* Pb2SeTe (Pmm2), +2.4% uniaxial strain along [010], other dimensions held: r2SCAN meta-GGA (remark: without LO-TO splitting) highest optical phonon frequency at Γ 96 cm-1
* InGa2Al (R-3m, #166): PET-MAD-S 1.6 (machine-learned potential) (remark: without LO-TO splitting) highest optical phonon frequency at Γ 259 cm-1
* AgTi4 (I4/mmm, #139), [100], [001] shear strain component = +1.5%: DFT (PBEsol) (remark: without LO-TO splitting) highest optical phonon frequency at Γ 260 cm-1
* MgRh4Al3 (Cmmm, #65): PET-OMAD-S (machine-learned potential) (remark: without LO-TO splitting) highest optical phonon frequency at Γ 388 cm-1
* Ta4Fe4Si7 (I4/mmm, #139): r2SCAN meta-GGA (remark: without LO-TO splitting) highest optical phonon frequency at Γ 492 cm-1
* Co2NiAl3 (C2/m): HSE06 hybrid DFT (remark: without LO-TO splitting) highest optical phonon frequency at Γ 408 cm-1
* orthorhombic PrGaO3: r2SCAN meta-GGA (remark: without LO-TO splitting) highest optical phonon frequency at Γ 701 cm-1
* SiGe (Imm2, #44): r2SCAN meta-GGA (remark: without LO-TO splitting) highest optical phonon frequency at Γ 486 cm-1 [observed: Si0.5Ge0.5 (diamond-type random alloy, Fd-3m): highest zone-centre phonon 490 cm⁻¹ (film, 300 K, Raman scattering)]
* HfSnS3 (Pnma, #62): r2SCAN+rVV10 (remark: without LO-TO splitting) highest optical phonon frequency at Γ 336 cm-1
* cristobalite-like BPO4, external pressure of 12 GPa: PET-OMAD-S (machine-learned potential) (remark: without LO-TO splitting) highest optical phonon frequency at Γ 1081 cm-1
* Zn2TiSnO6 (R3, #146), lattice fixed to that of Zn2TiGeO6: PBE0+SOC (remark: without LO-TO splitting) highest optical phonon frequency at Γ 840 cm-1
* normal spinel MgAl2O4: r2SCAN+D4 (remark: without LO-TO splitting) highest optical phonon frequency at Γ 776 cm-1 [observed: highest zone-centre phonon 782 cm⁻¹ (cubic spinel, single crystal, Raman spectroscopy)]
* Ga2AlTe3 (C2/m): PET-OMat-S+D3(BJ) (machine-learned potential) (remark: without LO-TO splitting) highest optical phonon frequency at Γ 371 cm-1
* MoNi2 (Cmcm): SevenNet-0 (machine-learned potential) (remark: without LO-TO splitting) highest optical phonon frequency at Γ 237 cm-1
* YAgSnSe3 (Cmcm, #63): r2SCAN meta-GGA (remark: has imaginary modes; without LO-TO splitting) highest optical phonon frequency at Γ 188 cm-1
* Pt2Cu5Ni (I4/mmm, #139), ε_biax = -2% in the (100) plane: PET-OMAD-S (machine-learned potential) (remark: without LO-TO splitting) highest optical phonon frequency at Γ 277 cm-1